Computed values

[DFT-r2SCAN] Y5Ge2O12 (space group C2/m, no. 12) (remark: without LO-TO splitting): highest zone-center phonon frequency = 684 cm⁻¹
[r2SCAN+rVV10] InAl3Te4 (space group P63mc) (remark: without LO-TO splitting): highest zone-center phonon frequency = 434 cm⁻¹
[DFT-PBEsol] Mg4SeTe3 (space group Pm) (remark: without LO-TO splitting): highest zone-center phonon frequency = 282 cm⁻¹
[HSE03] Y2W (space group I4/mmm, no. 139), at 4 GPa (remark: without LO-TO splitting): highest zone-center phonon frequency = 185 cm⁻¹
[DFT-r2SCAN] magnesium iron hydride (space group Fm-3m, no. 225), +2.25% shear, axes [110] and [001] (remark: without LO-TO splitting): highest zone-center phonon frequency = 1983 cm⁻¹ [measured: unstrained Mg2FeH6 (Fm-3m): highest zone-centre phonon 1873 cm⁻¹ (Raman and inelastic neutron scattering)]
[DFT-PBEsol] fergusonite lanthanum niobate (space group C2/c, no. 15) (remark: without LO-TO splitting): highest zone-center phonon frequency = 783 cm⁻¹ [measured: highest zone-centre phonon 803 cm⁻¹ (at room temperature, by Raman spectroscopy, on a polycrystal)]
[SevenNet-0 (machine-learned potential)] Fe2NiPt (space group P4/mmm) (remark: without LO-TO splitting): highest zone-center phonon frequency = 211 cm⁻¹
[MACE-MPA-0 (machine-learned potential)] ErNbAl4 (space group F-43m, no. 216) (remark: without LO-TO splitting): highest zone-center phonon frequency = 435 cm⁻¹
[DFT-PBEsol] AuPdIn2 (space group Pm, no. 6) (remark: doubtful: it relaxed to a cell whose proportions differ from the given one's by over 8%; without LO-TO splitting): highest zone-center phonon frequency = 169 cm⁻¹
[r2SCAN+rVV10] KSn(C2O4)F (space group P21/c, no. 14) (remark: without LO-TO splitting): highest zone-center phonon frequency = 1739 cm⁻¹
[DFT-HSE06] C54-titanium disilicide, ε_[100] = +1.2%, uniaxial (remark: without LO-TO splitting): highest zone-center phonon frequency = 447 cm⁻¹
[DFT-PBEsol] BaSr2Lu2O6 (space group I4/mmm, no. 139) (remark: without LO-TO splitting): highest zone-center phonon frequency = 641 cm⁻¹
[PBE+D3] zinc-blende copper(I) chloride (remark: without LO-TO splitting): highest zone-center phonon frequency = 161 cm⁻¹ [measured: highest zone-centre phonon 173 cm⁻¹ (single crystal, 80 K, Raman)]
[r2SCAN+rVV10] AlAsSe3 (space group C2/m, no. 12) (remark: without LO-TO splitting): highest zone-center phonon frequency = 397 cm⁻¹
[EAM (force field)] Ni6Cu5Al (space group Immm, no. 71) (remark: without LO-TO splitting): highest zone-center phonon frequency = 324 cm⁻¹
[r2SCAN+rVV10] Ba3LaInS6 (space group R-3c, no. 167) (remark: without LO-TO splitting): highest zone-center phonon frequency = 305 cm⁻¹
[DFT-PBEsol] PbGe (space group Imm2) (remark: without LO-TO splitting): highest zone-center phonon frequency = 243 cm⁻¹
[DFT-r2SCAN] Rh3Cd2Sb (space group P-3m1, no. 164) (remark: without LO-TO splitting): highest zone-center phonon frequency = 195 cm⁻¹
[DFT-PBEsol] CaPdGe (space group P21/c, no. 14) (remark: without LO-TO splitting): highest zone-center phonon frequency = 249 cm⁻¹
[DFT (LDA)] SnGeO4 (space group Cmmm) (remark: without LO-TO splitting): highest zone-center phonon frequency = 792 cm⁻¹
[PET-OMat-S+D3(BJ) (machine-learned potential)] C5H4N2O2 (space group P21/m, no. 11), at 3 GPa (remark: without LO-TO splitting): highest zone-center phonon frequency = 3246 cm⁻¹
[DFT-HSE06] V2Fe (space group P-3m1, no. 164) (remark: without LO-TO splitting): highest zone-center phonon frequency = 328 cm⁻¹
[DFT-r2SCAN] Cu3AuS2 (space group P1, no. 1) (remark: without LO-TO splitting): highest zone-center phonon frequency = 381 cm⁻¹
[DFT-PBEsol] SrAuCuSi2 (space group I-4m2, no. 119) (remark: without LO-TO splitting): highest zone-center phonon frequency = 376 cm⁻¹